DFT results

At the HSE06 hybrid DFT level, monoclinic ordered BeZn0.5Cd0.5S2 (space group Pc, No. 7) (at the lattice parameters of Be2ZnCdSe4) (remark: without LO-TO splitting) shows a highest zone-center phonon frequency of 474 cm⁻¹.

At the r2SCAN meta-GGA level, rock-salt InP (space group Fm-3m, No. 225) ((110)-plane biaxial strain: +1%, cell clamped out of plane) (remark: without LO-TO splitting) shows a highest zone-center phonon frequency of 151 cm⁻¹. In the lab, unstrained InP (zinc blende, F-43m) shows a highest zone-centre phonon of 302 cm⁻¹ (confocal micro-Raman).

According to r2SCAN meta-GGA, rhombohedral Ca3Sc4O9 (space group R3, No. 146) (remark: without LO-TO splitting) has a highest zone-center phonon frequency of 720 cm⁻¹.

According to HSE06 hybrid DFT, Hf2CrIn (space group P4/mmm) (+2.4% uniaxial strain along [100]) (remark: doubtful: differences from other cells or methods may come from unequal k-meshes, smearings or other settings; without LO-TO splitting) has a highest zone-center phonon frequency of 236 cm⁻¹.